Experiment gives TiB (Pnma) a thermal conductivity of 19.5 W/(m K) (ceramic, nanostructured, hot-pressed). With r2SCAN meta-GGA, we obtain for orthorhombic titanium monoboride (#62) (at 300 K) (remark: metallic, and in good metals electrons carry most of the heat; the lattice part leaves out scattering by electrons, so may be too high) an electronic thermal conductivity LσT at 300 K (Wiedemann–Franz) of 46 W/m·K, a κ_L of 77 W/m·K, a k_L (no isotope scattering) of 85 W/m·K, a lattice contribution to the thermal conductivity with 100 nm grains of 26 W/m·K, a lattice contribution to the thermal diffusivity of 28 mm²/s, a ρc_v of 2.75 MJ/(m³ K) and an anharmonic linewidth/frequency (heat-capacity-weighted, %) of 0.35. With r2SCAN meta-GGA, we obtain for cubic Pt7Sb (#225) (remark: metallic, and in good metals electrons carry most of the heat) an electronic thermal conductivity LσT at 300 K (Wiedemann–Franz) of 13 W/m·K, a B/G of 7.20, a longitudinal sound velocity of 3.82 km/s, a S-wave velocity V_S of 1.31 km/s, an average elastic wave velocity v_m of 1.49 km/s, a Debye temperature T_D of 176 K and a κ_min of 0.57 W/m·K. Calculations on cubic YMgAuGa (#216) with r2SCAN meta-GGA (remark: metallic, and in good metals electrons carry most of the heat) yield an electronic thermal conductivity LσT at 300 K (Wiedemann–Franz) of 47 W/m·K, a B/G of 2.82, a longitudinal sound velocity of 3.90 km/s, a S-wave velocity V_S of 1.91 km/s, an average elastic wave velocity v_m of 2.15 km/s, a Debye temperature T_D of 234 K and a κ_min of 0.58 W/m·K. In the lab, Ta0.5Nb0.5 (alloy, Im-3m) shows a Debye temperature of 260 K (calorimetric, low-temperature specific heat). With r2SCAN meta-GGA, we obtain for cubic ordered Ta0.5Nb0.5 (#221) (remark: metallic, and in good metals electrons carry most of the heat) an electronic thermal conductivity LσT at 300 K (Wiedemann–Franz) of 45 W/m·K, a B/G of 3.81, a longitudinal sound velocity of 4.50 km/s, a S-wave velocity V_S of 1.98 km/s, an average elastic wave velocity v_m of 2.24 km/s, a Debye temperature T_D of 254 K and a κ_min of 0.68 W/m·K. With r2SCAN meta-GGA, we obtain for tetragonal Pd2AgAl (#123) (remark: metallic, and in good metals electrons carry most of the heat) an electronic thermal conductivity LσT at 300 K (Wiedemann–Franz) of 160 W/m·K, a B/G of 2.83, a longitudinal sound velocity of 4.75 km/s, a S-wave velocity V_S of 2.33 km/s, an average elastic wave velocity v_m of 2.61 km/s, a Debye temperature T_D of 315 K and a κ_min of 0.86 W/m·K. Calculations on tetragonal TaNbNiPd (#99) with r2SCAN meta-GGA (remark: metallic, and in good metals electrons carry most of the heat) yield an electronic thermal conductivity LσT at 300 K (Wiedemann–Franz) of 38 W/m·K, a B/G of 3.01, a longitudinal sound velocity of 5.08 km/s, a S-wave velocity V_S of 2.44 km/s, an average elastic wave velocity v_m of 2.74 km/s, a Debye temperature T_D of 328 K and a κ_min of 0.89 W/m·K. With r2SCAN meta-GGA, we obtain for Sc3Ti5N8 (R-3m) (remark: metallic, and in good metals electrons carry most of the heat) an electronic thermal conductivity LσT at 300 K (Wiedemann–Franz) of 32 W/m·K, a B/G of 1.36, a longitudinal sound velocity of 10.2 km/s, a S-wave velocity V_S of 6.23 km/s, an average elastic wave velocity v_m of 6.89 km/s, a Debye temperature T_D of 949 K and a κ_min of 2.7 W/m·K. Calculations on tetragonal LaMgPdSi2 (#119) with r2SCAN meta-GGA (remark: metallic, and in good metals electrons carry most of the heat) yield an electronic thermal conductivity LσT at 300 K (Wiedemann–Franz) of 44 W/m·K, a B/G of 1.54, a longitudinal sound velocity of 5.73 km/s, a S-wave velocity V_S of 3.38 km/s, an average elastic wave velocity v_m of 3.75 km/s, a Debye temperature T_D of 416 K and a κ_min of 0.96 W/m·K. With r2SCAN meta-GGA, we obtain for trigonal BaAgAu2Zn2 (#164) (remark: metallic, and in good metals electrons carry most of the heat) an electronic thermal conductivity LσT at 300 K (Wiedemann–Franz) of 47 W/m·K, a B/G of 2.66, a longitudinal sound velocity of 3.21 km/s, a S-wave velocity V_S of 1.61 km/s, an average elastic wave velocity v_m of 1.80 km/s, a Debye temperature T_D of 191 K and a κ_min of 0.45 W/m·K. With r2SCAN meta-GGA, we obtain for cubic RuIr7 (#225) (remark: metallic, and in good metals electrons carry most of the heat) an electronic thermal conductivity LσT at 300 K (Wiedemann–Franz) of 130 W/m·K, a B/G of 1.53, a longitudinal sound velocity of 5.73 km/s, a S-wave velocity V_S of 3.38 km/s, an average elastic wave velocity v_m of 3.75 km/s, a Debye temperature T_D of 462 K and a κ_min of 1.2 W/m·K. Calculations on Ti2SiC MAX phase with r2SCAN meta-GGA (remark: metallic, and in good metals electrons carry most of the heat) yield an electronic thermal conductivity LσT at 300 K (Wiedemann–Franz) of 42 W/m·K, a B/G of 1.37, a longitudinal sound velocity of 8.88 km/s, a S-wave velocity V_S of 5.40 km/s, an average elastic wave velocity v_m of 5.97 km/s, a Debye temperature T_D of 759 K and a κ_min of 2.0 W/m·K. Calculations on fluorite-type PtGa2 with r2SCAN meta-GGA (remark: metallic, and in good metals electrons carry most of the heat) yield an electronic thermal conductivity LσT at 300 K (Wiedemann–Franz) of 67 W/m·K, a B/G of 5.78, a longitudinal sound velocity of 3.95 km/s, a S-wave velocity V_S of 1.48 km/s, an average elastic wave velocity v_m of 1.68 km/s, a Debye temperature T_D of 193 K and a κ_min of 0.57 W/m·K.